Li5AlB2 in P3m1, #156 by DFT-PBE -> E_form -0.1 eV per atom
Ca5Sb3 in P63/mcm, #193 by r2SCAN+rVV10 -> E_form -1.2 eV per atom
NaCoGeO4 in P-1, #2, nonmagnetic calculation by DFT-r2SCAN -> E_form -1.7 eV per atom
TiRuNiAl in P4mm, #99 by DFT-PBEsol -> E_form -0.7 eV per atom
KNaPt2Te4 in Cm, #8 by DFT-PBE -> E_form -0.6 eV per atom
TaO2(ClO2) in C2, #5 by r2SCAN+rVV10 -> E_form -1.6 eV per atom
CdI2-type ZrTe2 by optB86b-vdW -> E_form -0.9 eV per atom [expt.: formation enthalpy = -294.1 kJ/mol, or -1.016 eV/atom (powder, 298.15 K, fluorine combustion calorimetry)]
TiSF in Pmmn, #59 by rev-vdW-DF2 -> E_form -2.3 eV per atom
Cu2FeVO4 in P21/m, #11 by r2SCAN+U -> E_form -1.5 eV per atom
Ba4AlSi3 in Pmc21 by DFT-r2SCAN -> E_form -0.5 eV per atom
Hg2ZnS3 in P3m1, #156 by DFT-PBEsol -> E_form -0.4 eV per atom
zinc-blende GaN by DFT-r2SCAN (remark: doubtful: it includes the strain energy of another functional's geometry) -> E_form -0.6 eV per atom [expt.: GaN (P63mc): formation enthalpy = -130 kJ/mol (a quantity whose measured values have been debated)]